Calculated properties

Experimentally, FeF3 (Fd-3m) has an ordered moment of 3.32 μB (for Fe, by neutron scattering). Experimentally, FeF3 (R-3c) has a saturation magnetisation of 0.004 T (300 K, weak net moment of antiferromagnet). FeF3 [P-31c] was studied in r2SCAN+U, where its largest atomic moment equals 4.09 μB, its magnetisation equals 0.00 T and its lead of parallel spins over the best other order equals -122 meV per magnetic atom.